According to DFT-r2SCAN, NbNiAuZn (P4mm, No. 99) has a compression modulus of 170 GPa. At the DFT-PBEsol level, Ga$_{6}$PAs$_{2}$Sb$_{3}$ (P3m1, No. 156) shows a compression modulus of 60 GPa. At the DFT-r2SCAN level, NaGeNbO5 (P21/c) shows a compression modulus of 81 GPa. At the DFT-r2SCAN level, Ca$_{2}$PtAu$_{3}$Ga$_{4}$ (P$\bar{4}$m2, No. 115) shows a compression modulus of 90 GPa. Experimentally, Ca4Al6WO16 (sodalite type) has a bulk modulus of 59 GPa. According to SCAN, sodalite-type Ca$_{4}$Al$_{6}$WO$_{16}$ (I$\bar{4}$3m, No. 217) has a compression modulus of 93 GPa. According to DFT-r2SCAN, CaSmCuO$_{3}$Cl (P4/nmm, No. 129) has a compression modulus of 82 GPa. At the DFT-r2SCAN level, Y$_{4}$AuSe$_{2}$S (P2/m, No. 10) shows a compression modulus of 76 GPa. According to DFT-PBEsol, CaCu$_{2}$P$_{2}$ (P$\bar{3}$m1, No. 164) has a compression modulus of 89 GPa. At the DFT-r2SCAN level, Sr3IrGa (Pmmn) shows a compression modulus of 25 GPa. At the DFT-r2SCAN level, BaPdPtAl$_{5}$ (Imm2, No. 44) shows a compression modulus of 74 GPa. According to DFT-r2SCAN, TiMoB (Cmcm, No. 63) has a compression modulus of 233 GPa. In the lab, Zn2SnO4 (inverse cubic spinel, Fd-3m) shows a bulk modulus of 150 GPa (300 K, high-pressure synchrotron powder XRD). According to DFT-r2SCAN, inverse spinel Zn$_{2}$SnO$_{4}$ (P4$_{1}$22, No. 91) has a compression modulus of 165 GPa. At the r2SCAN+rVV10 level, K$_{5}$CuSb$_{2}$ (R$\bar{3}$m, No. 166) shows a compression modulus of 18 GPa. According to DFT-r2SCAN, Fe$_{3}$NiN (Pm$\bar{3}$m, No. 221) has a compression modulus of 205 GPa. According to DFT-r2SCAN, Ba$_{2}$Au$_{3}$P (Pmm2, No. 25) has a compression modulus of 57 GPa. According to DFT-r2SCAN, NaLa2NS2 (P-3m1) has a compression modulus of 61 GPa. According to r2SCAN+rVV10, YOBr (P4/nmm) has a compression modulus of 41 GPa. According to DFT-r2SCAN, Ca$_{3}$Cu$_{2}$Zn$_{2}$Si$_{4}$ (Immm, No. 71) has a compression modulus of 75 GPa. According to DFT-r2SCAN, LaCo$_{2}$Pt$_{3}$ (Cmmm, No. 65) has a compression modulus of 161 GPa. According to DFT-r2SCAN, Sc$_{3}$RhS$_{6}$ (R$\bar{3}$, No. 148) has a compression modulus of 76 GPa. At the DFT-r2SCAN level, Hf$_{2}$Ag$_{2}$Au (Cmcm, No. 63) shows a compression modulus of 136 GPa. At the DFT-r2SCAN level, ZrGaGe$_{2}$ (Cmcm, No. 63) shows a compression modulus of 106 GPa. At the DFT-PBEsol level, TaNbVW (F$\bar{4}$3m, No. 216) shows a compression modulus of 224 GPa. At the DFT-r2SCAN level, FeAl$_{12}$ (Im$\bar{3}$, No. 204) shows a compression modulus of 89 GPa.